DFT results

compound & space group & theory & result & measured \\
\hline
rock-salt lithium bromide & Fm$\bar{3}$m, No. 225 & PBE & computed min. direct gap 4.91 eV & band gap = 7.6 eV \\
orthorhombic MnMoN$_2$ & Pbcm, No. 57 & HSE06 & computed min. direct gap 1.65 eV & - \\
Rb2VSe5 & C2 & HSE06 & computed min. direct gap 1.44 eV & - \\
orthorhombic In$_2$SnO$_5$ & Cmcm, No. 63 & HSE06 & computed min. direct gap 3.03 eV; computed band gap including spin-orbit coupling 2.92 eV & - \\
CsLaZnTe3 & Cmcm & HSEsol & computed min. direct gap 2.23 eV; computed band gap including spin-orbit coupling 1.96 eV; mass per unit volume 5.23 g/cm³; energy relative to competing phases 1 meV/atom & band gap = 2.12 eV (orthorhombic, approximate), density = 5.248 g/cm³ (orthorhombic, 153 K, calculated from X-ray cell) \\
Rb2PbSnSb2 & P3m1 & HSE06 & computed min. direct gap 0.67 eV; computed band gap including spin-orbit coupling 0.31 eV; computed smallest same-k valence-to-conduction gap with SOC 0.35 eV & - \\
monoclinic CuTaO$_3$ & C2/m, No. 12 & HSE06 & computed min. direct gap 2.93 eV; computed band gap including spin-orbit coupling 2.85 eV; computed smallest same-k valence-to-conduction gap with SOC 2.89 eV & CuTaO3 (R-3c): band gap = 2.23 eV (powder, diffuse reflectance) \\
monoclinic KGdSiS$_4$ & P2$_1$/m, No. 11 & HSE06 & computed min. direct gap 3.72 eV & - \\
CdBeS2 & I-42d & HSE06 & computed min. direct gap 3.53 eV; computed band gap including spin-orbit coupling 3.52 eV & - \\
trigonal RbNaGe$_2$As$_2$ & P3m1, No. 156 & HSE06 & computed min. direct gap 0.86 eV; computed band gap including spin-orbit coupling 0.80 eV & - \\
SrIn2O4 & Pnma & HSE06 & computed min. direct gap 3.52 eV; computed band gap including spin-orbit coupling 3.46 eV & band gap = 3.6 eV (tunnel structure), band gap = 3.67 eV (orthorhombic, powder, diffuse reflectance) \\
Ac3Al2RhO9 & P-3m1 & HSE06 & computed min. direct gap 3.70 eV; computed band gap including spin-orbit coupling 3.66 eV; computed smallest same-k valence-to-conduction gap with SOC 3.66 eV & - \\